rhombohedral ZrV2Fe9 [#166]; r²SCAN; calculated bandgap 0.00 eV
monoclinic YScC [#10], uniaxial strain ∥ [010]: +1.6%; HSE (remark: without LO-TO splitting); maximum zone-center phonon frequency (no LO-TO splitting) 551 1/cm
monoclinic La3Co4Zn2 [#12]; r²SCAN; average Bader charge of La 1.17 e; average Bader charge of Co -0.66 e; average Bader charge of Zn -0.44 e
orthorhombic LiInF4 [#65], constrained to the LiGaF4 lattice; HSE; calculated minimum direct energy gap 7.412 eV
tetragonal TlGaTe2 [#140]; r²SCAN+D4; calculated bandgap 0.77 eV [measured: band gap 1.2 eV (indirect)]
orthorhombic Eu3Ge5 [#63]; r²SCAN; bulk modulus K 52 GPa
kesterite Cu2ZnSnS4, P replacing Zn (P_Zn), 1 of 4 replaced; r²SCAN; unit-cell parameter a 5.402 Å; unit-cell parameter c 11.03 Å; average distance from the dopant site to its 4 nearest neighbors 2.460 Å; volume change per atom 1.358 %
Ni5Ag [P4/mmm], on the lattice of Ni5Cu; EAM (force field); softest optical mode frequency at q = 0 (negative if unstable) 92.58 1/cm
orthorhombic CaNi2Si [#59]; r²SCAN; lightness in the CIE L*a*b* color space 79; CIELAB a* -1; CIE 1976 b* coordinate 8; C*ab 8
δ-Ti3Hg [#221]; r²SCAN (remark: metallic, and in good metals electrons carry most of the heat); K/μ 2.79; longitudinal sound velocity 4.62 km/s; transverse wave speed cT 2.28 km/s; average sound velocity 2.56 km/s; θD 290 K; minimum lattice thermal conductivity 0.74 W/(m K)
Tb2Fe12P7 [Pm]; r²SCAN (remark: metallic, and in good metals electrons carry most of the heat); K/μ 1.55; longitudinal sound velocity 5.58 km/s; transverse wave speed cT 3.28 km/s; average sound velocity 3.64 km/s; θD 462 K; minimum lattice thermal conductivity 1.2 W/(m K)
monoclinic PdAl2Cl8 [#14]; r²SCAN+rVV10; average Bader charge of Pd 0.72 e; average Bader charge of Al 2.45 e; average Bader charge of Cl -0.70 e
monoclinic C18H12F2O6 [#14]; r²SCAN+rVV10; distance between the nearest carbon and hydrogen atoms 1.08 Å; C–C nearest-neighbor distance 1.20 Å; distance between the nearest carbon and oxygen atoms 1.21 Å; distance between the nearest carbon and fluorine atoms 1.35 Å
orthorhombic CuAlTeS [#24]; r²SCAN + SOC (remark: The undoped crystal's own electrons and holes change the coefficient by 10 μV/K or more up to 10¹⁸ per cm³ at 900 K, and the second set's often at heavier doping and lower temperature too. Those values hang on the gap, and on giving electrons and holes the same relaxation time. r2SCAN usually makes a gap too narrow. HSE06 gives these bands a gap of 1.65 eV); thermoelectric power of the undoped crystal parallel to the a axis at 600 K -412 μV/K; thermoelectric power of the undoped crystal parallel to the a axis at 900 K -288 μV/K; thermoelectric power of the undoped crystal parallel to the b axis at 600 K -486 μV/K; thermoelectric power of the undoped crystal parallel to the b axis at 900 K -335 μV/K; Sc (undoped, 600 K) -778 μV/K; Sc (undoped, 900 K) -558 μV/K
hexagonal ordered Hf0.5Zr0.5 [#187]; r²SCAN; bulk modulus K 103 GPa
triclinic In2GaBNP3 [#1]; HSE (remark: doubtful: it includes the strain energy of another functional's geometry); formation energy referenced to the Cm phases of Ga3BNP3 and In3BNP3 -4.790 meV/atom
cubic Mg2GeO4 [#227], electrons in the conduction band; r²SCAN + SOC; highest power factor normalised by the relaxation time at 300 K 2.4 ×10¹⁰ W/(m K² s); highest power factor normalised by the relaxation time at 600 K 6.8 ×10¹⁰ W/(m K² s); highest power factor normalised by the relaxation time at 900 K 12 ×10¹⁰ W/(m K² s)
Sb3TeCl7 [Cm]; r²SCAN+rVV10; distance between the nearest antimony and chlorine atoms 2.42 Å; distance between the nearest antimony and tellurium atoms 2.83 Å
monoclinic Cu4ZnAl [#12], (010) slab, thickness t = 7.0 Å; HSE (remark: doubtful); density of electronic states g(E) within roughly 0.2 eV on either side of the Fermi level 0.291 states/eV per atom
Zn3As2O6 [Pbam]; r²SCAN; rms displacement of Zn along the a axis at 298 K 0.119 Å; root mean square displacement (RMSD) of Zn along the crystallographic b axis at 298 K 0.102 Å; √⟨u_c²⟩ of Zn at 298 K 0.102 Å; rms displacement of As along the a axis at 298 K 0.107 Å; root mean square displacement (RMSD) of As along the crystallographic b axis at 298 K 0.100 Å; √⟨u_c²⟩ of As at 298 K 0.101 Å
TiTa4Ir5 [P4/mmm]; r²SCAN (remark: metallic, and in good metals electrons carry most of the heat); K/μ 2.56; longitudinal sound velocity 4.87 km/s; transverse wave speed cT 2.47 km/s; average sound velocity 2.77 km/s; θD 330 K; minimum lattice thermal conductivity 0.87 W/(m K)
tetragonal SrRh2B2 [#139]; r²SCAN; interband part of Im ε(ω) at a photon energy of 3 eV 9.1; interband part of Im ε(ω) at a photon energy of 5 eV 7.6
rhombohedral ordered Ba0.5Ca0.5Te [#160], constrained to the BaSrTe2 lattice; DD-RSH-CAM; calculated bandgap 2.89 eV
tetragonal SrAu2P2 [#139]; HSE; mean atomic volume 20.0 A^3/atom
rhombohedral Na3VO4·3H2O [#146]; r²SCAN; first moment of the normalized sodium partial phonon density of states 191 1/cm; first moment of the normalized vanadium partial phonon density of states 411 1/cm; first moment of the normalized oxygen partial phonon density of states 402 1/cm; first moment of the normalized hydrogen partial phonon density of states 1694 1/cm
orthorhombic Li2O2 [#62]; r²SCAN; bulk modulus K 82 GPa [measured: Li2O2 (P63/mmc): bulk modulus 94.77 GPa (powder, synchrotron XRD in a diamond anvil cell to 57 GPa)]
C8H8S4 [P21/c]; r²SCAN+rVV10; distance between the nearest carbon and hydrogen atoms 1.09 Å; C–C nearest-neighbor distance 1.37 Å; distance between the nearest carbon and sulfur atoms 1.66 Å
hexagonal CaCo2H6 [#191]; the RPA on formation and cohesion (on r²SCAN's orbitals) (remark: from ferromagnetic hcp Co); random-phase-approximation (RPA) formation energy -0.13 eV per atom
orthorhombic RaVOF4 [#43]; r²SCAN+U; formation energy relative to the convex hull 0.0 meV/atom; theoretical density 5.82 g/cm3; E_form (SOC) -3.467 eV per atom
C2H10MoN2O10S2 [C2/c]; r²SCAN+U+rVV10; K/μ 1.78; longitudinal sound velocity 4.47 km/s; transverse wave speed cT 2.53 km/s; average sound velocity 2.82 km/s; θD 404 K; minimum lattice thermal conductivity 1.2 W/(m K)
BaIn2BiSb [P-3m1]; r²SCAN+rVV10; shear elastic modulus 21 GPa; modulus of elasticity in tension 53 GPa
Heusler Ni2ZrGa [#225]; r²SCAN; pressure shift rate of the highest-frequency vibrational mode 2.4 cm-1/GPa; −∂ln ν/∂ln V for the topmost phonon mode 1.78; smallest Gruneisen parameter of phonon modes at 50 cm-1 and above 1.78; elastic bulk modulus 168 GPa